formula, space group, system, experiment, functional, remark, result
Pnma tin monosulfide (100) covered by P-3m1 titanium disulfide (0001), -, -, -, r2SCAN+rVV10, -, ideal work of separation 0.444 J/m^2; d_min (film–substrate) 3.17 angstrom; interface dipole potential 1.34 eV
monoclinic nitrogen(IV) oxide, No. 14, -, "volume 13.54 Å³/atom (228 K, diffraction)", r2SCAN+D3(BJ), doubtful, volume 12.7 Å³/atom
triclinic VP2O4Cl7, No. 2, -, -, r2SCAN+rVV10, -, hole mass 17° off [101] 17 m_0; hole mass 19° off [011] 30 m_0
CaO, P63/mmc, -, "CaO (phase not stated): electron mass 0.5 m_e (700 K, Hall mobility), electron mass 0.68 m_e (700 to 800 K, polaron, Hall mobility)", r2SCAN, -, m_e* in the ab plane 0.75 m_0; electron effective mass along c 0.61 m_0
barite (barium sulphate), -, -, formation enthalpy -1465 kJ/mol (298.15 K), r2SCAN, -, formation energy per atom -2.45 eV per atom
tetragonal TaCu4Zn5, No. 123, -, -, r2SCAN, -, tantalum 5d occupation number per atom 4.5; Ta 5d-band center vs. E_F (occupied states) -2.16 eV; copper 3d occupation number per atom 9.8; Cu 3d-band center vs. E_F (occupied states) -3.38 eV; zinc 3d occupation number per atom 10; Zn 3d-band center vs. E_F (occupied states) -7.66 eV
tetragonal Tl3InAt4, No. 139, -, -, r2SCAN+rVV10, -, E above hull 25 meV/atom; ρ 7.47 g/cc; energy of formation including the spin-orbit interaction -0.380 eV per atom
tetragonal Ag2CdSnTe4, No. 82, -, -, r2SCAN+rVV10, -, net magnetization 0.00 μ_B/atom
monoclinic PbLa2Br8, No. 12, -, -, r2SCAN+SOC, -, r²SCAN bandgap including SOC 2.84 eV
hexagonal LaZnGa4, No. 191, -, -, r2SCAN, -, ρλ along the worst axis 28.5 ×10⁻¹⁶ Ω m²
orthorhombic Cu2ZnTiSe4, No. 31, -, -, HSE06, -, calculated smallest direct gap 1.62 eV; calculated E_gap with SO coupling 1.61 eV
rhombohedral NaPu3Cl8, No. 166, -, -, r2SCAN+rVV10, -, net magnetization 1.42 μ_B/atom
"interface of germanium with silicon, strained to Si0.59375Ge0.40625 (001)", -, -, "the interface of Ge with Si: conduction band offset 0.16 eV (Si's edge is the higher, average over several interfaces, amorphous or crystalline overlayers, photoemission); the interface of Si with Ge: valence band offset 0.74 eV (in size, Ge grown on Si, not strain-free)", HSE06+SOC, -, electron barrier from the first layer into the second layer -0.647 eV; hole barrier from the first layer into the second layer 0.836 eV; calculated energy gap of the first layer 0.664 eV; calculated energy gap of the second layer 0.854 eV
non-crystalline TeO2, -, -, -, r2SCAN, a learned potential made the glass, static dielectric constant ε_s 26.13; high-frequency relative permittivity 4.64
Sm2NiMnO6, P21/c, -, -, r2SCAN+U shifted to the HSE06 gap, -, n(0) 2.32; high-frequency dielectric constant ε_∞ 5.39; optical constant n at 589 nm 2.45; long-wavelength birefringence 0.034; optical anisotropy Δn (589 nm) 0.043; ν_d 11
monoclinic Cs3RbV2Br9, No. 12, -, -, r2SCAN+U+rVV10, -, magnitude of the V quadrupole coupling constant 4.46 MHz; highest nuclear quadrupole resonance frequency of vanadium 0.953 MHz
rhombohedral Ga7P2AsSb4, No. 160, -, -, PBEsol, -, formation energy per atom -0.17 eV per atom
rhombohedral Ir3Au, No. 166, -, -, r2SCAN, -, "elastic constant C13 180.4 GPa; elastic constant C33 446.1 GPa; elastic constant C44 79.86 GPa; ν_VRH 0.317; longitudinal wave velocity of the polycrystalline aggregate 4.620 km/s; speed of sound (shear waves, polycrystal) 2.391 km/s"
tetragonal Hf4MoGa, No. 124, -, -, SevenNet-0 (machine-learned potential), -, volume 20.7 Å³/atom
rhombohedral ordered Mg0.75Zn0.25S0.5Se0.5, No. 160, -, -, PBEsol, -, formation energy per atom -1.13 eV per atom
orthorhombic BaGe5, No. 74, "(100) facet, outermost layer BaGe5, subsurface BaGe5", -, r2SCAN, -, vacuum work function 4.02 eV
monoclinic MgCd2TeO6, No. 14, -, -, r2SCAN+SOC, -, spin splitting of the valence band 0.00 meV; k-linear spin-splitting coefficient of the valence band 0.00 eV Å; spin-orbit-induced spin splitting in the conduction band 0.00 meV; conduction band spin splitting parameter α_c 0.00 eV Å
cubic YPdAg4, No. 216, -, -, PBEsol, -, resistivity ρ at 300 K 24.9 uOhm cm
trigonal TiPtB, No. 164, -, -, r2SCAN, -, bulk elastic modulus 216 GPa
La2ZnTi2O8, P-4m2, -, -, r2SCAN, signs depend on the cell's orientation, d15 coefficient 3.5 pC/N; d31 coefficient 0.7 pC/N
PdPt2Au8, C2/m, -, -, r2SCAN, -, formation energy per atom -0.02 eV per atom
tetragonal CaRhIrAs2, No. 119, -, -, r2SCAN, -, volume 18.8 Å³/atom
trigonal InAl5P3Sb3, No. 156, -, -, HSE06, -, "calculated direct gap E_g,dir 0.289 eV"
hexagonal HfAuAl, No. 187, "neutral Hf vacancy, 36-atom cell", -, LDA, doubtful, average DOS within approximately ±0.4 eV of the Fermi level 0.565 states/eV per atom
monoclinic SrReO4Cl, No. 12, -, -, r2SCAN, -, distance between the nearest rhenium and oxygen atoms 1.72 angstrom; distance between the nearest strontium and oxygen atoms 2.54 angstrom; distance between the nearest strontium and chlorine atoms 2.84 angstrom
trigonal MgCdZn4S6, No. 156, -, -, PBEsol, -, volume 20.7 Å³/atom
rhombohedral Ca4PdAg2, No. 166, -, -, r2SCAN, -, wavelength at the reflectance minimum 440 nm; reflectance at the dip 46 %